{"compound": "Mg3Zn2O5", "space_group": "Immm", "system": "at 4 GPa", "method": "HSE06", "computed smallest direct gap [eV]": 5.019}
{"compound": "Sr₂Te₃", "space_group": "P1̄", "system": "fixed Sr₂Se₃ cell", "method": "MGGAC", "computed smallest direct gap [eV]": 0.906}
{"compound": "MgCu₂SiOTe₃", "space_group": "Cm", "method": "mBEEF", "computed smallest direct gap [eV]": 0.623}
{"compound": "α-silicon nitride", "system": "under +5.4% shear between [0001] and [112̄0]", "method": "PBEsol", "computed smallest direct gap [eV]": 4.430, "measured": "unstrained Si3N4 (P31c): optical gap = 5.6 eV (powder, diffuse reflectance edge)"}
{"compound": "Al₂AsSb", "space_group": "R3m", "method": "CAM-B3LYP", "computed smallest direct gap [eV]": 3.804}
{"compound": "InNbO4", "space_group": "C2/m", "method": "PBEsol", "computed smallest direct gap [eV]": 3.829}
{"compound": "Mg₃TeSe₂", "space_group": "Immm", "system": "(010) biaxial strain, ε = -2%", "method": "RS-DDH", "computed smallest direct gap [eV]": 1.753}
{"compound": "Sr₂CaRuSe₆", "space_group": "I4/m", "method": "HSE06", "remark": "doubtful", "computed smallest direct gap [eV]": 1.347}
{"compound": "6H-lead(II) iodide", "space_group": "P3m1", "method": "rev-vdW-DF2", "computed smallest direct gap [eV]": 2.134, "measured": "PbI2 (P-3m1): band gap = 2.32 eV (298 K, direct)"}
{"compound": "NaLaTi₂O₆ (sodium lanthanum titanate)", "space_group": "R3", "method": "DD-r2SCANH", "computed smallest direct gap [eV]": 4.131}
{"compound": "SnPt2O6", "space_group": "C2/m", "method": "HSE06+D3", "computed smallest direct gap [eV]": 3.566}
{"compound": "HgZn₃Se₃Te", "space_group": "Pmm2", "method": "HSE06", "computed smallest direct gap [eV]": 1.280}
{"compound": "Cd₃ZnTe₄", "space_group": "I4̄2m", "method": "r2SCAN+rVV10", "computed smallest direct gap [eV]": 1.208}
{"compound": "In₃AlAs₂P₂", "space_group": "P3m1", "method": "optB88-vdW", "computed smallest direct gap [eV]": 0.410}
{"compound": "CdMg₃Se₃Te", "space_group": "R3m", "method": "mTASK", "computed smallest direct gap [eV]": 3.640}
{"compound": "MoSSe", "space_group": "R3m", "system": "nanosheet, 2-layer slab", "method": "optB88-vdW", "computed smallest direct gap [eV]": 1.450}
{"compound": "GaCl3", "space_group": "P-1", "system": "at 8 GPa", "method": "HSE06+D3", "computed smallest direct gap [eV]": 4.885, "median energy of the optical transitions [eV]": 10.63}
{"compound": "InGa2AlAs4", "space_group": "Pmm2", "system": "+2.4% biaxial strain in the (100) plane, other dimensions held", "method": "r2SCAN+D3(BJ)-ATM", "computed smallest direct gap [eV]": 0.612}
{"compound": "InGaAl₃Sb₅", "space_group": "R3m", "system": "(0001) biaxial strain, ε = +1.5%", "method": "r²SCAN", "computed smallest direct gap [eV]": 0.396}
{"compound": "MgSn₄S₂Te₃", "space_group": "I4/mmm", "method": "HSE06", "computed smallest direct gap [eV]": 0.513}
{"compound": "K₂PdClBr₃", "space_group": "Amm2", "method": "BLYP", "computed smallest direct gap [eV]": 1.062}
{"compound": "n-butane (C₄H₁₀)", "system": "at a pressure of 1 GPa", "method": "rVV10", "computed smallest direct gap [eV]": 7.116}
{"compound": "Ga₂STe₂", "space_group": "Imm2", "method": "PBEsol+SOC", "computed smallest direct gap [eV]": 1.260}
{"compound": "AsS₃F", "space_group": "Pc", "system": "fixed PS₃F cell", "method": "HSE06+D3", "computed smallest direct gap [eV]": 2.642, "hole mass (harmonic mean over directions) [m_e]": 0.805}
{"compound": "GaS (gallium(II) sulfide)", "space_group": "R3̄m", "system": "biaxially strained by +2% in the (101̄0) plane, cell otherwise fixed", "method": "MN12-SX", "computed smallest direct gap [eV]": 2.488, "measured": "GaS (3-layer polytype, R-3m): band gap = 2.55 eV (film, room-temperature photoluminescence)"}
{"compound": "Nb2W2O11", "space_group": "R-3m", "method": "rVV10", "computed smallest direct gap [eV]": 2.320}
{"compound": "MgZnO2", "space_group": "P4/nmm", "system": "+1.5% uniaxial strain along [100]", "method": "rMS-RPBEl", "computed smallest direct gap [eV]": 2.899, "measured": "MgZnO2 (alloy, P63mc): band gap = 4.5 eV (film)"}
{"compound": "MgZn₅O₆", "space_group": "P3̄m1", "system": "[0001] axis strained uniaxially by +0.5%", "method": "mBEEF", "remark": "doubtful: the cell may not be fully relaxed", "computed smallest direct gap [eV]": 1.917}
{"compound": "Rb₃NaAuICl₂", "space_group": "Pm", "system": "under +2.25% shear between [100] and [010]", "method": "TASK", "computed smallest direct gap [eV]": 5.253}
{"compound": "Mg₅HgSTe₅", "space_group": "Pmm2", "method": "MVS", "computed smallest direct gap [eV]": 2.724}
{"compound": "Pb₄SO₃", "space_group": "P4̄3m", "system": "fixed Ba₄SO₃ cell", "method": "r²SCAN", "computed smallest direct gap [eV]": 0.626}
{"compound": "Ba₃RhC₃N₃", "space_group": "P6₃/m", "method": "ωB97X", "computed smallest direct gap [eV]": 5.250}